Reported measurements

TcSi (P213, Z = 4) by measurement -> volume of the conventional unit cell 107.5 Å³, or 13.44 Å³ per atom
AmI3O9 (P21/c, 52 atoms per cell, 293 K, diffraction) by measurement -> volume of the conventional unit cell 824.1 Å³, or 15.85 Å³ per atom
NbNiAs2 (Pnma, Z = 4, diffraction) by measurement -> volume of the conventional unit cell 246.7 Å³, or 15.42 Å³ per atom
Nb (bcc, Im-3m, 2 atoms per cell, 293 K) by measurement -> volume of the conventional unit cell 35.95 Å³, or 17.98 Å³ per atom
Y3Ga5O12 (Ia-3d, Z = 8) by measurement -> volume of the conventional unit cell 1849 Å³, or 11.55 Å³ per atom
RbThCuS3 (Cmcm, 24 atoms per cell, single crystal, single-crystal X-ray diffraction) by measurement -> volume of the conventional unit cell 622.4 Å³, or 25.93 Å³ per atom
InCuO2 (R-3m, hexagonal axes, 12 atoms per cell, diffraction) by measurement -> volume of the conventional unit cell 163.2 Å³, or 13.60 Å³ per atom
Zr6FeBi2 (P-62m, 9 atoms per cell, polycrystal, powder XRD) by measurement -> volume of the conventional unit cell 197.6 Å³, or 21.96 Å³ per atom
La4Ti3O12 (R-3, hexagonal axes, 57 atoms per cell, diffraction) by measurement -> volume of the conventional unit cell 702.7 Å³, or 12.33 Å³ per atom
SrSnO3 (Pnma, 20 atoms per cell, powder XRD) by measurement -> volume of the conventional unit cell 262.7 Å³, or 13.13 Å³ per atom
Li2SiO3 (Cmc21, Z = 4, diffraction) by measurement -> volume of the conventional unit cell 236.1 Å³, or 9.84 Å³ per atom
Fe7Se8 (P3121, 45 atoms per cell, diffraction) by measurement -> volume of the conventional unit cell 777.3 Å³, or 17.27 Å³ per atom
MgKP3O9 (benitoite type, P-6c2, 28 atoms per cell) by measurement -> volume of the conventional unit cell 369.2 Å³, or 13.19 Å³ per atom
BaYb2CoO5 (Pnma, Z = 4, single crystal, single-crystal X-ray diffraction) by measurement -> volume of the conventional unit cell 481.4 Å³, or 13.37 Å³ per atom
Cr2ReO6 (P42/mnm, 18 atoms per cell, X-ray powder diffraction) by measurement -> volume of the conventional unit cell 184 Å³, or 10.22 Å³ per atom
GdCl3 (P63/m, 8 atoms per cell, diffraction) by measurement -> volume of the conventional unit cell 192.7 Å³, or 24.09 Å³ per atom
Fe (bcc, high-temperature, Im-3m, 2 atoms per cell, above 1394 C) by measurement -> volume of the conventional unit cell 25.19 Å³, or 12.60 Å³ per atom
Cu2HgGeS4 (stannite, I-42m, Z = 2, 300 K) by measurement -> volume of the conventional unit cell 318 Å³, or 19.87 Å³ per atom
SbAsO3 (P21/c, Z = 4, diffraction) by measurement -> volume of the conventional unit cell 324.4 Å³, or 16.22 Å³ per atom
TiNiSn (F-43m, 12 atoms per cell, X-ray powder diffraction) by measurement -> volume of the conventional unit cell 209 Å³, or 17.42 Å³ per atom
NiO (fcc, Fm-3m, Z = 4) by measurement -> volume of the conventional unit cell 72.88 Å³, or 9.11 Å³ per atom
B13C2 (R-3m, hexagonal axes, 45 atoms per cell) by measurement -> volume of the conventional unit cell 339.4 Å³, or 7.54 Å³ per atom
CuI (γ, F-43m, Z = 4) by measurement -> volume of the conventional unit cell 221.3 Å³, or 27.67 Å³ per atom
Cs2NaAl3F12 (rhombohedral, R-3m, hexagonal axes, 54 atoms per cell, powder X-ray diffraction) by measurement -> volume of the conventional unit cell 780 Å³, or 14.44 Å³ per atom